DFT results

[r2SCAN+U+rVV10] MnCuCsCl5 [C2/c]: shortest Cu–Cl bond length = 2.27 Å, shortest Mn–Cl bond length = 2.42 Å, shortest Cs–Cl bond length = 3.33 Å
[r2SCAN+rVV10] non-crystalline In2O3/Al2O3-doped ZnO (15.2 mol% In2O3 and 6.1 mol% Al2O3) (remark: a learned potential made the glass): constant-volume specific heat (harmonic approximation, 500 K) = 0.531 J/(g K), constant-volume specific heat (harmonic approximation, 600 K) = 0.546 J/(g K)
[r²SCAN] Na2BeSe2 [Ibam]: rms displacement of Na along the a axis at 298 K = 0.153 Å, Na rms displacement from equilibrium along b, ⟨u_b²⟩^(1/2), at 298 K = 0.142 Å, rms vibrational amplitude of sodium in the c direction at 298 K = 0.148 Å, rms displacement of Be along the a axis at 298 K = 0.117 Å, Be rms displacement from equilibrium along b, ⟨u_b²⟩^(1/2), at 298 K = 0.120 Å, rms vibrational amplitude of beryllium in the c direction at 298 K = 0.111 Å
[r²SCAN] YZr2NiCu2Al3 [Amm2]: Drude plasma frequency = 2.92 eV, Fermi-surface rms average of v_F = 3.02 ×10⁵ m/s, ρ_0λ product = 18.2 ×10⁻¹⁶ Ω m², smallest principal plasma frequency = 2.64 eV, max. plasma freq. = 3.35 eV, ρλ along the most favorable axis = 13.9 ×10⁻¹⁶ Ω m²
[PBEsol] chalcopyrite CdSnAs2 [I-42d]: average volume per atom = 28 Å³ per atom
[r²SCAN] InZrHfN [P2/m], 1/1 SL: crystal density = 9.687 g/cm³, average nearest-neighbor distance = 2.459 Å, a = 5.627 Å, b lattice parameter = 3.250 Å, c-axis lattice parameter = 7.702 Å, conventional-cell β = 104.1 degrees
[r²SCAN] IrAc2LiO6 [R-3]: energy above the ground-state hull = 0.0 meV atom⁻¹, E_coh = 5.87 eV atom⁻¹, crystal density = 9.80 g/cm³, formation energy E_f calculated with spin–orbit coupling (SOC) = -2.591 eV atom⁻¹
[r2SCAN+rVV10] TiTlCsBr6 [P312]: VB1–VB2 splitting = 0.36 eV
[r2SCAN+rVV10] AgErRaTe3 [Cmcm]: conduction-band density-of-states effective mass = 0.58 m_0, effective conduction band density of states (300 K) = 1.1e+19 per cm³, energy separation to the next conduction band = 0.29 eV, m_h* = 0.44 m_0, hole density-of-states effective mass = 0.49 m_0, valence-band effective DOS at 300 K = 8.5e+18 per cm³
[r²SCAN] B2 AuCs: average volume per atom = 39 Å³ per atom; vs observed: volume = 38.60 Å³/atom (293 K, diffraction)
[r²SCAN] Ge2Bi2S5 [P-3m1]: electron effective mass = 0.23 m_0
[HSE06] ZnAt2 [P4_2/nmc]: theoretical band gap = 2.2 eV
[r2SCAN+rVV10] AcKSiS4 [P2_1/m]: energy above the ground-state hull = 0.0 meV atom⁻¹, E_coh = 4.85 eV atom⁻¹, crystal density = 3.81 g/cm³, formation energy E_f calculated with spin–orbit coupling (SOC) = -1.723 eV atom⁻¹
[r2SCAN with HSE06 band edges] Hf2BaO5 [C2/m], Ba_{i} (remark: further charges may be stable): number of unpaired electrons (q = +2) = 0.00, number of unpaired electrons (q = +1) = 1
[r²SCAN] Ni2HfSc [Amm2]: density of electronic states at ε_F = 0.57 per eV per atom
[r2SCAN+rVV10] SnLaSb2 [C222_1]: heat of formation = -0.7 eV atom⁻¹